crystal, symmetry, system, functional, remark, optical refractive index, refractive index anisotropy (Δn), observed
WMoS8, Amm2, -, "r2SCAN, of the electrons alone, at long wavelengths", -, 2.855, 0.980, -
Li2GeO3, "Cmc21, orthorhombic", -, RPBE, "of the electrons alone, at long wavelengths", 1.72, 0.0502, "refractive index 1.73 (orthorhombic, at 589 nm, single value)"
chalcopyrite AgGaSe2, "I-42d, tetragonal", -, HSEsol, "of the electrons alone, at long wavelengths", 2.67, 0.0260, "refractive index 2.57 (chalcopyrite), size of the birefringence 0.033 (single crystal, negative uniaxial)"
cubic In2O3, -, at the r²SCAN equilibrium geometry, r2SCAN with independent particles and r2SCAN's gap, at long wavelengths, 2.08, 0.000, "refractive index 2.093 (at 589.3 nm, minimum-deviation prism)"
Zn4Ti3Ge3O16, P1, -, "r2SCAN, of the electrons alone, at long wavelengths", -, 2.159, 0.102, -
CdO, Fm-3m, -, HSE06+D3, "of the electrons alone, at long wavelengths", 2.26, 0.000, refractive index 2.37 (at 589 nm)